DFT results

crystal	space group	system	method	remark	result	lab value
orthorhombic BiCrO3	-	-	r²SCAN+U	-	magnitude of CQ(Cr) 0.845 MHz; highest nuclear quadrupole resonance frequency of chromium 0.433 MHz	-
orthorhombic NpFeC2	Amm2	-	r²SCAN	-	Np 6d PDOS at EF (states/eV/Np atom) 0.33; Np 5f PDOS at EF (states/eV/Np atom) 0.72; Fe 3d PDOS at EF (states/eV/Fe atom) 1.01; C 2p PDOS at EF (states/eV/C atom) 0.14	-
monoclinic Sr2AcPaN4	P2/m	-	r²SCAN	-	effective mass mn* for electrons 5° away from the a axis 0.41 m_e; electron m* at 5° relative to the a–b plane normal 0.58 m_e; me* along b 0.66 m_e	-
monoclinic LiVO2	C2/m	-	r²SCAN	-	TN 205 K; mean-field transition temperature TMF 446 K; paramagnetic Curie temperature θp -139 K; energy width of the spin-wave spectrum 188 meV; speed of the fastest magnons 31 km/s	LiVO2 (R-3m): Curie-Weiss temperature = -1800 K (fit above 500 K transition, paramagnetic phase)
Nb3GaN	Cmcm	+1.6% biaxial strain in the (001) plane	r²SCAN	-	maximum distance from Nb to its first-shell neighbors 2.235 Å; lattice strain perpendicular to the (001) planes -1.136 %	-
cubic BaZrO3	-	-	PBE0	of the electrons alone, at long wavelengths	index of refraction 2.05; birefringence Δn 0.000	-
orthorhombic Ag2SbBS4	Pmn2_1	(1 1 0) surface, outermost layer BS, subsurface S	r²SCAN	-	directionally averaged tensile surface stress 0.0 N/m	-
tetragonal BaNiIrSi2	I-4m2	-	r²SCAN	-	elastic shear modulus 35.7 GPa; elastic modulus (E) 92.2 GPa; Poisson's ratio ν 0.29; mass density 7.32 g/cm3; K 71.4 GPa; universal anisotropy 1.6	-
monoclinic Ga3AsTe2Se	Cm	-	r²SCAN+rVV10	-	occupied Se 4p band center relative to the valence band maximum -2.27 eV	-
trigonal CaZn2Sb2	P-3m1	at 300 K	r²SCAN+rVV10	-	lattice heat conductivity 3.3 W m⁻¹ K⁻¹; lattice thermal conductivity without isotope scattering 3.3 W m⁻¹ K⁻¹; lattice contribution to the thermal conductivity with 100 nm grains 2.4 W m⁻¹ K⁻¹; lattice heat diffusivity 2.1 mm²/s; isochoric volumetric heat capacity 1.60 MJ/(m³ K); heat-capacity-weighted anharmonic phonon linewidth as a percentage of frequency 2.9	thermal conductivity = 2.5 W/(m K) (polycrystal, 302 K, less the electrons' part)
AgAlGeO4	I-4	-	r²SCAN shifted to the HSE06 gap	-	real part of the refractive index at 589 nm with the electric field perpendicular to c 1.73; nc(589 nm) 1.72	-
monoclinic Y2MgGeO6	P2_1/c	-	r²SCAN	-	enthalpy of formation -3.14 eV/atom	-
anti-K2NiF4-type Ca4As2O	-	(1 0 1) surface, outermost layer CaO, subsurface Ca, from the bulk band edges	HSE06	-	surface electron affinity 0.78 eV	-
orthorhombic In2TiO5	Pnma	Al substitutional on Ti, in the growth that favours it most	r²SCAN with HSE06 band edges	further charges may be stable	E_form at the VBM (q = -1) 2.77 eV	-
tetragonal CaCuZnSn2	I-4m2	-	r²SCAN	-	EFG tensor eigenvalue Vzz for Sn 8.18 ×10²¹ V/m²; ηQ(Sn) 0.23	-
SrMnSbF	P4/nmm	(110) surface, ending in half a plane of MnF over SrSb, from the bulk band edges	r²SCAN	-	surface ionization energy 3.84 eV	-
tetragonal CuNb2Sb3	P-4m2	-	GGA-PBEsol	-	average volume per atom 19.3 Å³/atom	-
orthorhombic SrLaAgSe2S	Cmcm	F substitutional on Se	HSE06	further charges may be stable	transition level (1-/1+) above Ev 2.17 eV; transition level (1-/1+) below Ec 0.14 eV	-
KYbO2	P63/mmc	-	r²SCAN	-	spin splitting between the valence band edges 0.49 eV; opposite-spin CBM relative to the overall CBM 2.96 eV	-
tetragonal Zr4NbTe4	I4/m	-	r²SCAN	metallic, and in good metals electrons carry most of the heat	K/μ 2.76; longitudinal acoustic velocity 3.77 km/s; transverse speed of sound 1.86 km/s; mean acoustic wave velocity 2.09 km/s; Debye characteristic temperature 213 K; κL,min 0.49 W m⁻¹ K⁻¹	-
InTaOBr2Cl2	C2	-	r²SCAN+rVV10	-	magnitude of CQ(Ta) 4532 MHz; highest nuclear quadrupole resonance frequency of tantalum 963 MHz; EFG tensor eigenvalue Vzz for O -1.00 ×10²¹ V/m²; ηQ(O) 0.98; magnitude of CQ(O) 0.619 MHz; highest nuclear quadrupole resonance frequency of oxygen 0.164 MHz	-
monoclinic Sc(OH)2Cl	P2_1/m	-	r²SCAN+rVV10	-	EFG tensor eigenvalue Vzz for Sc 2.47 ×10²¹ V/m²; ηQ(Sc) 0.24; magnitude of CQ(Sc) 13.1 MHz; highest nuclear quadrupole resonance frequency of scandium 2.80 MHz; EFG tensor eigenvalue Vzz for Cl -6.56 ×10²¹ V/m²; ηQ(Cl) 0.69	-
monoclinic IrSbP	P2_1/c	P vacancy defect, in the growth that favours it most	r²SCAN with HSE06 band edges	further charges may be stable	defect formation energy with EF halfway between the VBM and CBM 2.00 eV	-
tetragonal BaMg2Sn2O7	I4/mmm	-	HSE06	-	calculated direct band gap 3.95 eV; calculated band gap with SOC 3.20 eV; calculated smallest direct gap including spin–orbit coupling (SOC) 3.92 eV	-